HSE06 hybrid DFT predicts that PdNi2Se2 (I4/mmm) has a highest Ni on-site moment magnitude within atom-centered spheres of 1.09 Bohr magnetons. HSE06 hybrid DFT gives MnBi2Cl8 (C2/m) a highest Mn on-site moment magnitude within atom-centered spheres of 4.49 Bohr magnetons. HSE06 hybrid DFT predicts that Li3FeV(PO4)2(OH)2 (P1) has a highest Fe on-site moment magnitude within atom-centered spheres of 3.48 Bohr magnetons and a highest V on-site moment magnitude within atom-centered spheres of 1.55 Bohr magnetons. HSE06 hybrid DFT gives CrN6H18I7 (C2/m) a highest Cr on-site moment magnitude within atom-centered spheres of 2.57 Bohr magnetons. HSE06 hybrid DFT predicts that RuCa2N3 (Cmce) has a highest Ru on-site moment magnitude within atom-centered spheres of 0.45 Bohr magnetons and a highest N on-site moment magnitude within atom-centered spheres of 0.16 Bohr magnetons. In the lab, CoNaF3 (Pnma) shows an ordered moment of 2.89 μB (for Co, at 4 K, by neutron diffraction, on a powder). HSE06 hybrid DFT gives orthorhombic perovskite CoNaF3 a highest Co on-site moment magnitude within atom-centered spheres of 2.65 Bohr magnetons. HSE06 hybrid DFT gives CrNaK2Cl6 (Fm-3m) a highest Cr on-site moment magnitude within atom-centered spheres of 2.74 Bohr magnetons. HSE06 hybrid DFT gives MnHgO3 (P-1) a highest Mn on-site moment magnitude within atom-centered spheres of 2.63 Bohr magnetons. HSE06 hybrid DFT predicts that Na3MoBr7 (Cm) has a highest Mo on-site moment magnitude within atom-centered spheres of 1.52 Bohr magnetons. HSE06 hybrid DFT gives Mn2LaBa3O8 (Amm2) a highest Mn on-site moment magnitude within atom-centered spheres of 3.12 Bohr magnetons. HSE06 hybrid DFT predicts that VMgY2O6 (P2_1/c) has a highest V on-site moment magnitude within atom-centered spheres of 0.77 Bohr magnetons. HSE06 hybrid DFT gives Mn5Si4O14 (P-1) a highest Mn on-site moment magnitude within atom-centered spheres of 4.23 Bohr magnetons. HSE06 hybrid DFT gives IrPd3Na4O8 (C2/m) a highest Ir on-site moment magnitude within atom-centered spheres of 0.51 Bohr magnetons. HSE06 hybrid DFT gives Ce3LiNa4O8 (R-3m) a highest Ce on-site moment magnitude within atom-centered spheres of 0.73 Bohr magnetons. HSE06 hybrid DFT predicts that Rb2(O2)Br2 (P-3m1) has a highest O on-site moment magnitude within atom-centered spheres of 0.56 Bohr magnetons. HSE06 hybrid DFT gives ordered MnI2.5Br0.5 (Pm) a highest Mn on-site moment magnitude within atom-centered spheres of 4.44 Bohr magnetons and a highest I on-site moment magnitude within atom-centered spheres of 0.36 Bohr magnetons. HSE06 hybrid DFT predicts that Mo2CaO4 (Cm) has a highest Mo on-site moment magnitude within atom-centered spheres of 1.69 Bohr magnetons. HSE06 hybrid DFT gives IrMgF6 (P312) a highest Ir on-site moment magnitude within atom-centered spheres of 0.55 Bohr magnetons. HSE06 hybrid DFT predicts that NiMg2Cl6 (C2/m) has a highest Ni on-site moment magnitude within atom-centered spheres of 1.69 Bohr magnetons. HSE06 hybrid DFT gives KCr(CO3)2 (R-3) a highest Cr on-site moment magnitude within atom-centered spheres of 2.48 Bohr magnetons. HSE06 hybrid DFT gives Mn4LiO8 (P2_12_12_1) a highest Mn on-site moment magnitude within atom-centered spheres of 3.36 Bohr magnetons. HSE06 hybrid DFT gives La2ZnRhO6 (R-3) a highest Rh on-site moment magnitude within atom-centered spheres of 0.59 Bohr magnetons. HSE06 hybrid DFT gives Sr2AgRhO5 (Cmcm) a highest Rh on-site moment magnitude within atom-centered spheres of 0.64 Bohr magnetons, a highest O on-site moment magnitude within atom-centered spheres of 0.23 Bohr magnetons and a highest Ag on-site moment magnitude within atom-centered spheres of 0.17 Bohr magnetons. Measurements on Rb2FeF5 (Pnma) find an ordered moment of 3.4 μB (for Fe, extrapolated to low temperature, non-collinear, neutron diffraction). HSE06 hybrid DFT gives Rb2FeF5 (Pnma) a highest Fe on-site moment magnitude within atom-centered spheres of 4.06 Bohr magnetons and a highest F on-site moment magnitude within atom-centered spheres of 0.12 Bohr magnetons. HSE06 hybrid DFT gives V18Li2O39 (C2/m) a highest V on-site moment magnitude within atom-centered spheres of 0.87 Bohr magnetons and a highest O on-site moment magnitude within atom-centered spheres of 0.22 Bohr magnetons. HSE06 hybrid DFT predicts that CrV3(PO4)6 (R3) has a highest Cr on-site moment magnitude within atom-centered spheres of 2.43 Bohr magnetons. HSE06 hybrid DFT gives IrLi2Cl6 (Pnnm) a highest Ir on-site moment magnitude within atom-centered spheres of 0.59 Bohr magnetons. HSE06 hybrid DFT predicts that Mn3Cr5O16 (Cm) has a highest Mn on-site moment magnitude within atom-centered spheres of 2.68 Bohr magnetons, a highest Cr on-site moment magnitude within atom-centered spheres of 1.83 Bohr magnetons and a highest O on-site moment magnitude within atom-centered spheres of 0.12 Bohr magnetons. HSE06 hybrid DFT gives CeY2N3 (P-3m1) a highest Ce on-site moment magnitude within atom-centered spheres of 0.81 Bohr magnetons. HSE06 hybrid DFT gives MnZnMg6O8 (P4/mmm) a highest Mn on-site moment magnitude within atom-centered spheres of 4.16 Bohr magnetons. HSE06 hybrid DFT predicts that Ni5PdSe8 (F-43m) has a highest Ni on-site moment magnitude within atom-centered spheres of 1.19 Bohr magnetons, a highest Pd on-site moment magnitude within atom-centered spheres of 0.41 Bohr magnetons and a highest Se on-site moment magnitude within atom-centered spheres of 0.14 Bohr magnetons. HSE06 hybrid DFT predicts that SnUCl6 (P-31c) has a highest U on-site moment magnitude within atom-centered spheres of 1.88 Bohr magnetons.